Simulation summary

Ti4CN2 [Pnma], no spin | r²SCAN+rVV10 | cell volume per atom 11 Å3/atom
Hf6MnAs2 [P-62m] | DFT (r2SCAN) | cell volume per atom 19 Å3/atom
Y<sub>3</sub>Ru<sub>2</sub>In(110) surface [#63] | RPBE | adsorption energy of intact N<sub>2</sub> (RPBE) -0.93 eV
Mg<sub>2</sub>Ga<sub>13</sub> [#166] | DFT (r2SCAN) | colour parameter L* 89 | color coordinate a* 0.00 | CIELAB b* 0.00 | chroma C* 0.00
ordered MoSe<sub>0.5</sub>Te<sub>1.5</sub> [#8], nanosheet, layer number N = 1 | r²SCAN+rVV10 (remark: doubtful) | conduction band minimum below the vacuum level 4.1 eV
Ni<sub>3</sub>As [#63] | DFT (r2SCAN) | volume-normalised absorption cross-section of a small spherical particle in water over 400–700 nm 19 μm²/μm³ | volume-normalised absorption cross-section of a small spherical particle in water over 700–1350 nm 4.9 μm²/μm³
Zn<sub>2</sub>GeS<sub>4</sub> [#121] | DFT (r2SCAN) | max. thickness-shear k² 0.6 % | largest effective transverse piezoelectric coefficient of a clamped film 0.18 C/m2 | maximum energy harvesting figure of merit 0.42 GPa
Y<sub>2</sub>BiO<sub>2</sub> [#139], uniaxial strain ∥ [100]: +4.5% | r²SCAN+SOC | density of states within about 0.2 eV of the Fermi energy 0.133 states/eV per atom | uniaxial stress (+ tensile, − compressive) 4.091 GPa
NaIO<sub>3</sub> [#62] | DFT (r2SCAN) | electron effective mass m* 1.30 mₑ
TiPd<sub>6</sub>Au [#123] | DFT (r2SCAN) | elastic constant C<sub>11</sub> 269 GPa | elastic constant C<sub>12</sub> 111 GPa | elastic constant C<sub>13</sub> 169 GPa | elastic constant C<sub>33</sub> 229 GPa | elastic constant C<sub>44</sub> 93.5 GPa | elastic constant C<sub>66</sub> 33.5 GPa
PdZn5 [P-62m] | DFT (r2SCAN) | electron-phonon resistivity at 300 K along the direction of highest conductivity 5.59 uOhm cm
AgC<sub>2</sub>N<sub>3</sub> [#62], under biaxial strain of +1.5% in the (001) plane | DFT (r2SCAN) | unit cell dimension a 16.29 Å | unit-cell parameter b 3.560 Å | unit-cell parameter c 6.099 Å | density ρ 3.267 g/cc | mean nearest-neighbour (NN) spacing 1.340 Å | shortest Ag–neighbor distance in the first coordination shell 2.072 Å [experimental value: AgC2N3 (Pnma): a = 16.133, b = 3.612, c = 5.983 Å (diffraction, on the paper's own axes)]
Li<sub>2</sub>RaSnSe<sub>4</sub> [#121] | DFT-PBEsol | enthalpy of formation -1.1 eV per atom
Cu2Ru3O8 [C2/m] | DFT (r2SCAN) | Cu phonon band center 181 cm^-1 | Ru phonon band center 250 cm^-1 | O phonon band center 458 cm^-1
Ca<sub>2</sub>GdMoO<sub>6</sub> [#14] | r²SCAN+U | Weiss temperature θ<sub>W</sub> 0.49 K
YFeSi<sub>2</sub> [#11] | DFT (r2SCAN) (remark: With all its spins parallel, the crystal lies 401 meV per spin above this order in r2SCAN, which is far more than in the model. So its spins don't follow the model, and none of these values can be relied on) | Weiss temperature θ<sub>W</sub> -168 K
CaBeB<sub>2</sub>O<sub>5</sub> [#14] | DFT (r2SCAN) | electron effective mass along b 0.74 mₑ | effective mass of electrons at an angle of 13° to the crystallographic a axis 1.0 mₑ | effective electron mass at 13° to the ab-plane normal 1.3 mₑ
GaIrS [Pmn21], (011) surface, ending in Ga over S, from the bulk band edges | DFT (r2SCAN) | surface ionisation energy 5.6 eV
CuBi(001) surface [#51] | DFT (r2SCAN) | workfunction 3.9 eV
rock-salt NaCl [Fm-3m] | HSE06+BSE | binding energy of the lowest Q = 0 exciton 0.869 eV | photon energy of the first optically allowed exciton resonance 5.640 eV | n at 589 nm including e–h interaction 1.760 [experimental value: exciton binding energy = 0.9 eV (Frenkel exciton, gap minus lowest exciton energy), refractive index = 1.52 (rock salt, at 2000 nm)]
UFeGa<sub>5</sub>(112) surface [#123], 2 Ga termination above UFeGa | DFT (r2SCAN) | on-site magnetic moment μ of the outermost Fe atoms 2.35 μ_B | on-site magnetic moment μ of the outermost U atoms 2.40 μ_B
Ag<sub>8</sub>ZnGa<sub>6</sub> [#148] | DFT (r2SCAN) | interband ε<sub>2</sub> at 3 eV 10 | interband ε<sub>2</sub> at 5 eV 3.8
La<sub>2</sub>H<sub>2</sub>TeS [#164] | hybrid DFT (HSE06) | calculated minimum direct energy gap 2.50 eV | calculated band-gap energy (incl. SOC) 2.26 eV | calculated smallest same-k valence-to-conduction gap with SOC 2.26 eV
Ta2Te2S [P21/m] | isotropic Eliashberg theory in PBEsol, with spin-orbit coupling | isotropic Eliashberg T<sub>c</sub> with SOC 1.1 K
CuMg<sub>2</sub>AlSe<sub>4</sub> [#121], Li incorporated on the Mg sublattice | r²SCAN with HSE06 band edges | trap level E<sub>t</sub> − E<sub>v</sub> (0/−) 0.89 eV | trap depth E<sub>c</sub> − E<sub>t</sub> (0/−) 1.82 eV
AgCdGaTe<sub>3</sub> [#8] | G₀W₀@r²SCAN (with r²SCAN's spin-orbit coupling added) | calculated lowest direct G₀W₀ quasiparticle gap including SOC 0.72 eV | calculated E<sub>g</sub>,dir − E<sub>g</sub> (G0W0+SOC) 0.00 eV
C<sub>4</sub>H<sub>6</sub>N<sub>8</sub>S<sub>2</sub> [#14], O incorporated on the N sublattice, Wyckoff position 4e at (0.07, 0.72, 0.49) | r²SCAN+rVV10 with HSE06 band edges | ZPL position for hole capture by a center of charge -1 2.94 eV | lattice reorganization energy λ (h⁺ capture, initial q = -1) 0.96 eV | mean phonon energy of the q → q + 1 hole-capture transition with q = -1 59 meV | classical activation energy for non-radiative capture of a hole by the defect with charge -1 1.03 eV | luminescence band maximum for radiative capture of a hole by the defect with charge -1 1.98 eV | free-to-bound emission linewidth at 300 K (hole capture in charge state -1) 0.62 eV
Ga<sub>4</sub>NP<sub>2</sub>As [#121], +1.8% [110]/[001] shear strain | DFT (r2SCAN) | minimum optical phonon frequency ω<sub>min</sub> at the Γ point (imaginary modes negative) 108.3 cm^-1
TiGeO4 [Cmmm] | r²SCAN+rVV10 | E<sub>b</sub> (hydrogenic acceptor) 20.5 meV | acceptor Bohr radius 8.2 Å | shallow-donor binding energy in the hydrogenic effective-mass approximation 7.3 meV | donor Bohr radius 24.0 Å | effective static dielectric constant seen by a point charge 42.3
IrPdCuAl [#216] | HISS | minimum optical phonon frequency ω<sub>min</sub> at the Γ point (imaginary modes negative) 168.3 cm^-1
Rb<sub>2</sub>Tl<sub>2</sub>RhO<sub>6</sub> [#12] | DFT (r2SCAN) | occupation n_4p per Rb atom 5.9 | band center ε_4p − E<sub>F</sub> of occupied Rb states -10.71 eV | occupation n_6s per Tl atom 0.9 | band center ε_6s − E<sub>F</sub> of occupied Tl states -5.41 eV | occupation n_6p per Tl atom 0.7 | band center ε_6p − E<sub>F</sub> of occupied Tl states -3.67 eV
NbV3O8 [Cm] | hybrid DFT (HSE06) | high-frequency dielectric constant ε<sub>∞</sub> 5.03 | refraction index 2.24 | n<sub>max</sub> − n<sub>min</sub> 0.154 | sub-bandgap reflectance 0.147 | electronic polarizability α<sub>e</sub> 20.0 Å³ per formula unit